| Compound | Symmetry | System | Theory | Remark | Result | lab value |
|---|---|---|---|---|---|---|
| Cd3SnTe4 | I-42m | - | PBEsol | - | lowest zone-center optical phonon frequency (negative if imaginary) 24.16 cm-1 | - |
| Hf3SnO8 | P2 | - | r2SCAN | - | linear strain along a (%) per 1% increase in volume 0.12; relative change in lattice constant b (%) for a volume expansion of 1% 0.51; Δc/c (%) per 1% ΔV/V 0.38 | - |
| Au3Zn2Al | Cmmm | pressure: 10 GPa | PBEsol | without LO-TO splitting | top zone-centre optical mode 289 cm-1 | - |
| Mg3NiO4 | Pm-3m | temperature: 300 | Boltzmann equation in PET-OMat, on a structure that the potential relaxed and DFT didn't | without scattering by spins | BTE-calculated LTC along the b axis at room temperature using a machine-learning force field (MLFF) 26.80 W/mK; c-axis lattice thermal conductivity at room temperature from the Boltzmann transport equation with a machine-learned potential 26.80 W/mK | - |
| 1T-Gd2CCl2 | P-3m1 | - | r2SCAN+rVV10 | - | volume 22.4 Å^3/atom | volume = 23.20 Å³/atom (diffraction) |
| La4NiFe3O12 | P-1 | - | r2SCAN+U | - | La 5d PDOS at EF (states/eV/La atom) 0.005; La 4f PDOS at EF (states/eV/La atom) 0.003; Ni 3d PDOS at EF (states/eV/Ni atom) 0.18; Fe 3d PDOS at EF (states/eV/Fe atom) 0.063; O 2p PDOS at EF (states/eV/O atom) 0.075 | - |
| LuCuBi2 | P4/nmm | - | PBEsol | - | volume 23.1 Å^3/atom | - |
| Hg3SeS2 | Cc | - | the study of doping limits (r2SCAN, against HSE06's band edges) | - | n-type dopability limit below the conduction-band minimum (CBM) -1.133 eV; lowest Fermi level attainable by p-type doping, referenced to the VBM 0.12 eV | - |
| Hf7B4C4 | Immm | - | r2SCAN | - | R(450 nm) 46 %; R(550 nm) 47 %; R(633 nm) 43 %; R(650 nm) 43 % | - |
| YSc2RhAl3Si2 | Amm2 | - | r2SCAN | - | Y 4d PDOS at EF (states/eV/Y atom) 0.42; Sc 3d PDOS at EF (states/eV/Sc atom) 0.54; Rh 4d PDOS at EF (states/eV/Rh atom) 0.28; Al 3p PDOS at EF (states/eV/Al atom) 0.16; Si 3p PDOS at EF (states/eV/Si atom) 0.076 | - |
| LiEu2(CN2)I3 | Fd-3m | T/K = 300 | r2SCAN | - | cubic anharmonic force as a percentage of the harmonic force at classical thermal displacements 17; percentage share of four-phonon interactions in the scattering of heat-conducting phonons 15; 100 × κC/(κP + κC) 32 | - |
| Ag3FeF8 | P1 | - | r2SCAN+U shifted to the HSE06 gap | - | calculated absorption onset relative to the band gap 0.18 eV; optical absorption edge at 10 μm⁻¹ (direct transitions only) 1.09 eV; ideal PCE at 0.5 μm absorber thickness (direct transitions only) 24.9 % | - |
| Ca2Cd3O5 | C2/m | - | r2SCAN | - | energy spacing of the two uppermost valence bands 0.00 eV | - |
| MgTiTeO6 | P-31c | - | r2SCAN | - | Pugh's ratio B/G 1.92; speed of longitudinal sound waves 6.72 km s⁻¹; transverse acoustic velocity 3.73 km s⁻¹; average elastic wave velocity vm 4.15 km s⁻¹; characteristic Debye temperature Θ 553 K; minimum lattice thermal conductivity 1.6 W/mK | - |
| Ba2SnSbP | P2_1/m | electron carriers | r2SCAN + SOC | The undoped crystal's own electrons and holes change the coefficient by 10 μV/K or more up to 10¹⁸ per cm³ at 300 K, up to 10¹⁹ at 600 K and up to 10²⁰ at 900 K, and the second set's often at heavier doping and lower temperature too. Those values hang on the gap, and on giving electrons and holes the same relaxation time. r2SCAN usually makes a gap too narrow. HSE06 gives these bands a gap of 0.23 eV | absolute Seebeck coefficient S(T = 900 K) at doping level N = 1e+18 cm⁻³ -88 uV/K; absolute Seebeck coefficient S(T = 900 K) at doping level N = 1e+19 cm⁻³ -102 uV/K; absolute Seebeck coefficient S(T = 900 K) at doping level N = 1e+20 cm⁻³ -131 uV/K | - |
| Y5Ir2Au | I4/mcm | - | r2SCAN | - | DOS(EF) (with SOC) 0.68 per eV per atom | - |